Calculated properties

La6IrO12 (R-3) by DFT-r2SCAN -> largest atomic moment 1.22 μB, magnetisation 0.00 T, lead of parallel spins over the best other order -1 meV per magnetic atom
shandite Rh3Sn2S2 by r²SCAN+rVV10 (remark: the magnetic order is undecided) -> largest atomic moment 0.14 μB, magnetisation 0.05 T, size of the spin polarisation at Fermi level 5 %, lead of parallel spins over the best other order 3 meV per magnetic atom
HoFe2Ge2 (I4/mmm) by r²SCAN+rVV10 (remark: 4f moments left out) -> largest atomic moment 2.74 μB, magnetisation 0.75 T, size of the spin polarisation at Fermi level 2 %, lead of parallel spins over the best other order 35 meV per magnetic atom; vs measured: saturation moment per atom = 1.94 μB (along c, 2 K, SQUID magnetisation at 55 kOe)
LiSc2CoC4 (Immm) by DFT-r2SCAN -> largest atomic moment 0.55 μB, magnetisation 0.00 T, size of the spin polarisation at Fermi level 0.00 %, lead of parallel spins over the best other order -4.1 meV per magnetic atom
PbTcO3 (Fd-3m) by DFT-r2SCAN (remark: the magnetic order is undecided) -> largest atomic moment 1.46 μB, magnetisation 0.42 T, size of the spin polarisation at Fermi level 96 %, lead of parallel spins over the best other order 5 meV per magnetic atom
ErNi2ScO5 (P-1) by r²SCAN+U (remark: 4f moments left out) -> largest atomic moment 1.67 μB, magnetisation 0.00 T, lead of parallel spins over the best other order -51 meV per magnetic atom
Ni5Zn (Pmmn) by DFT-r2SCAN -> largest atomic moment 0.68 μB, magnetisation 0.50 T, size of the spin polarisation at Fermi level 65 %, lead of parallel spins over the best other order 27 meV per magnetic atom
Mn2Pd7Sn3 (I4/mmm) by DFT-r2SCAN -> largest atomic moment 4.20 μB, magnetisation 0.54 T, size of the spin polarisation at Fermi level 2 %, lead of parallel spins over the best other order 4 meV per magnetic atom
AgVAs2Se6 (P1) by r²SCAN+rVV10 (remark: the magnetic order is undecided) -> largest atomic moment 1.79 μB, magnetisation 0.10 T, lead of parallel spins over the best other order 2 meV per magnetic atom
Mn3In3F11 (P1) by r²SCAN+U (remark: the magnetic order is undecided) -> largest atomic moment 4.24 μB, magnetisation 0.23 T, lead of parallel spins over the best other order -8 meV per magnetic atom
Fe5CoAl6 (P2/m) by DFT-r2SCAN (remark: the magnetic order is undecided) -> largest atomic moment 2.22 μB, magnetisation 0.00 T, size of the spin polarisation at Fermi level 0.00 %, lead of parallel spins over the best other order -2 meV per magnetic atom
UPd5Al2 (I4/mmm) by DFT-r2SCAN (remark: the magnetic order is undecided) -> largest atomic moment 2.31 μB, magnetisation 0.23 T, size of the spin polarisation at Fermi level 66 %, lead of parallel spins over the best other order 0.0 meV per magnetic atom